DFT results

[r2SCAN+rVV10] Ca2Au2BiSb in Pm: Au 5d PDOS per atom integrated over occupied states = 9.8, mean energy of the filled gold 5d states measured from the Fermi level = -5.44 eV, Bi 6s PDOS per atom integrated over occupied states = 1.8, mean energy of the filled bismuth 6s states measured from the Fermi level = -11.67 eV, Bi 6p PDOS per atom integrated over occupied states = 4.2, mean energy of the filled bismuth 6p states measured from the Fermi level = -3.05 eV
[r2SCAN and r2SCAN+rVV10] Sr2SnS4 in Ama2: low-frequency dielectric constant = 11
[r²SCAN] Bi2TeO6 in Cmce, (131) slab (remark: with the H2O split): cation-site H2O adsorption energy = -2.24 eV
[r²SCAN] CaNb2O6 in Pbam: valence-band separation Ev1 − Ev2 = 0.01 eV
[r²SCAN] YCu3S3 in P-31m: low-frequency dielectric constant = 15
[r²SCAN] Ba2LaSbO6 in Fm-3m: E_hull = 9 meV/atom, cohesion energy = 5.61 eV/atom, volumetric mass density = 6.44 g/cm³, formation energy per atom including spin-orbit coupling = -2.850 eV/atom
[r²SCAN] Ca2Mg3Ag4 in Cmce: EFG tensor eigenvalue Vzz for Ca = 1.29 ×10²¹ V/m², asymmetry parameter η of the Ca EFG tensor = 0.15, modulus of the calcium nuclear quadrupole coupling e²Qq/h = 1.27 MHz, highest-frequency Ca NQR line = 0.272 MHz
[PBEsol] B1 ZnO: volume per atom = 10 Å³/atom [lab value: ZnO (P63mc): volume = 11.80 Å³/atom (diffraction)]
[r2SCAN+rVV10] BaIrB in P4/nmm: rigidity modulus = 27.4 GPa, Young's modulus = 69.8 GPa, Poisson ratio = 0.27, volumetric mass density = 7.60 g/cm³, bulk modulus (K) = 40.1 GPa, A^U = 12
[r²SCAN] Ni3GaH in Pm-3m: rigidity modulus = 93 GPa, Young's modulus = 242 GPa
[HSE06] Rb2MnF6 in Fm-3m: magnitude of the largest Mn magnetic moment within atomic spheres = 2.53 μ_B
[r²SCAN] TiIr3 on Si(001): interfacial energy = -0.20 J/m2
[PBEsol] ScCu4Al in F-43m: ΔHf = -0.3 eV/atom
[HSE06] RbTlBa2Cl6 in R3: elastic modulus C13 = 13.43 GPa, elastic modulus C33 = 17.91 GPa, elastic modulus C44 = 7.09 GPa, Poisson's ratio (Hill) = 0.352, speed of sound (longitudinal, polycrystalline) = 2.725 km/s, polycrystalline transverse sound velocity = 1.301 km/s
[r²SCAN] K2Fe5Se5 in I4/m: rigidity modulus = 17 GPa, Young's modulus = 42 GPa
[HSE06] α-Al2O3 in R-3c, complex formed by a zirconium dopant on an aluminum site and a hafnium dopant on an aluminum site (remark: some electrons of Hf_Al–Zr_Al(-3) may be the host's own; some electrons of Hf_Al(-2) may be the host's own): binding energy Eb (isolated defects minus complex) for Fermi level at the conduction band minimum = 1.81 eV